DFT results

Within r2SCAN+rVV10, CdCN2 (R3m) is found to have a density of 4.86 g/cm³, an energy above competing phases of 22 meV/atom and a cohesive energy of 4.69 eV/atom.
Sr2CoSbO6 (P2_1/c, monoclinic) was studied in DFT (r2SCAN), where its magnetisation equals 0.00 T and its lead of parallel spins over the best other order equals -67 meV per magnetic atom.
Within DFT (PBEsol), defect chalcopyrite cadmium thioaluminate (I-4, tetragonal) (+2.4% (110) biaxial strain, out-of-plane dimension fixed) is found to have an energy relative to the unstrained cell of 7.054 meV/atom and a mean in-plane stress, positive in tension of 2.197 GPa.
LaDyNi4 (F-43m) was studied in DFT (r2SCAN), where its formation energy equals -0.32 eV/atom.
SrMnSbAs (I4/mmm, tetragonal) was studied in DFT (r2SCAN), where its formation energy equals -0.89 eV/atom.
CuCrO2 (cuprous chromite) (Pnma, orthorhombic) was studied in r2SCAN+U, where its electron effective mass equals 2.12 m_e.
Within DFT (r2SCAN), BaYMn2O5 (P4/mmm, tetragonal) is found to have a density of 5.98 g/cm³, an energy above competing phases of -27 meV/atom, a cohesive energy of 5.80 eV/atom and a states at Fermi level of 0.08 per eV per atom.
CaCuO2 (P4/mmm) was studied in PBE+D3(BJ), where its volume equals 11.6 Å³/atom.
A neutral Sb vacancy (site 1 of 3) in a sheet of BiSb3Se4Te2 (20-atom cell, from the pure elements) was studied in DFT (r2SCAN), where its formation energy equals 2.18 eV.
Po2O3(CO3) (Cmc2_1, orthorhombic) was studied in r2SCAN+rVV10, where its lowest optical vibration at Γ equals -60 cm⁻¹ and its highest vibration at Γ, with the longitudinal shift equals 1551 cm⁻¹.
ordered MnSe0.75S0.25 (P-43m, cubic) was studied in r2SCAN+rVV10, where its largest atomic moment equals 4.14 μB, its magnetisation equals 0.00 T and its lead of parallel spins over the best other order equals -165 meV per magnetic atom.
Y3H4O2 (I4/mmm, tetragonal) (wavelength: 633, thickness: 10) was studied in DFT (PBE), where its least plasma energy over polarisations equals 1.68 eV, its width of the clear window above the lowest plasmon equals 0.86 eV, its reflectance at 633 nm equals 5 %, its plasmonic quality −ε1/ε2 at 633 nm equals 0.00, its lightness L* equals 37 and its redness a* equals -4.
Within PBE+D3(BJ), a sheet of ScSbSeTe2 (R3m) (1 layer) is found to have a cleavage energy of 0.60 J/m2.
A (001) film of NiSi (about 8 Å thick, with Ge for the outermost Si) was studied in DFT (PBE), where its mean distance to the nearest neighbour equals 2.296 Å, its height between the outermost atoms equals 7.636 Å and its distance from a replaced site to the nearest atom of the rest of the film equals 2.389 Å.
Experiment gives Nb2O5 (C2/c) a volume of 11.91 Å³/atom (diffraction). Within DFT (PBEsol), Nb2O5 (C2) is found to have a volume of 13.7 Å³/atom.
As measured, CuBr (F-43m) has a C44 of 14.7 GPa, a longitudinal speed of sound of 3.33 km/s (single crystal, low temperature, resonant Brillouin scattering) and a Debye temperature of 163 K (from elastic constants, from the elastic constants measured by Hanson et al.). Within DFT (PBEsol), γ-copper(I) bromide (F-43m, cubic) is found to have an elastic constant C44 of 18.07 GPa, a Poisson's ratio (Hill average) of 0.399, a longitudinal speed of sound in a polycrystal of 3.614 km/s, a transverse speed of sound in a polycrystal of 1.485 km/s and an elastic Debye temperature of 179.3 K.
Within DFT (PBE), ordered LiGaSi0.5Ge1.5O6 (P1, triclinic) (fixed Li2Al2SiGe3O12 cell) (remark: doubtful) is found to have a hole mass (harmonic mean over directions) of 3.760 m_e.
LiRhSeS (P3m1, trigonal) was studied in DFT (r2SCAN), where its magnetic moment equals 0.00 μB/atom.
When HfAl (Cmcm) is measured, the formation enthalpy is -79.79 kJ/mol (direct synthesis calorimetry). Within BEEF-vdW, CrB-type HfAl is found to have a formation energy of -0.40 eV/atom.
KGdGeS4 (P2_1, monoclinic) was studied in DFT (r2SCAN), where its density equals 3.64 g/cm³, its energy above competing phases equals -27 meV/atom and its cohesive energy equals 4.39 eV/atom.
Within DFT (r2SCAN), Cr2Be3Ga (R-3m, rhombohedral) is found to have a bulk modulus of 106 GPa.
Within r2SCAN+D4, LaI2F (P6_3/mmc, hexagonal) is found to have a density of 5.38 g/cm³ and an energy above competing phases of -28 meV/atom.
Cs3BiF6 (Fm-3m) was studied in hybrid DFT (HSE06), where its calculated band gap equals 5.79 eV.
Within hybrid DFT (HSE06), Sr2LaVO6 (Cmc2_1, orthorhombic) is found to have a calculated band gap of 4.11 eV.
Nb3V (Fm-3m, cubic) was studied in DFT (PBEsol), where its bulk modulus equals 182 GPa.
Li2ZnGa3 (R-3m, rhombohedral) was studied in r2SCAN, for the best-conducting or the mean polarisation, where its energy of the lowest plasmon for the best-conducting or the mean polarisation equals 13.09 eV.
Within DFT (r2SCAN), Eu4NiPt3 (Pmm2, orthorhombic) is found to have a calculated band gap of 0.00 eV.
Mg5Ga3 (I4/mcm) was studied in DFT (r2SCAN), where its volume equals 20.1 Å³/atom.
Li2MnPt2 (P-1, triclinic) was studied in DFT (r2SCAN), where its density equals 10.69 g/cm³ and its cohesive energy equals 4.10 eV/atom.
TaSiC2 (R-3m, rhombohedral) was studied in PET-MAD-S 1.6 (machine-learned potential), where its volume equals 9.8 Å³/atom.
BiUO4 (R-3m, rhombohedral) was studied in hybrid DFT (HSE06), where its calculated band gap equals 2.24 eV.
Measurements on BiCl3 (phase not stated) find a formation enthalpy of -379.1 kJ/mol, or -0.9823 eV/atom (298 K). BiCl3 (bismuth chloride) (R-3, rhombohedral) was studied in r2SCAN+D4, where its formation energy equals -1.19 eV/atom.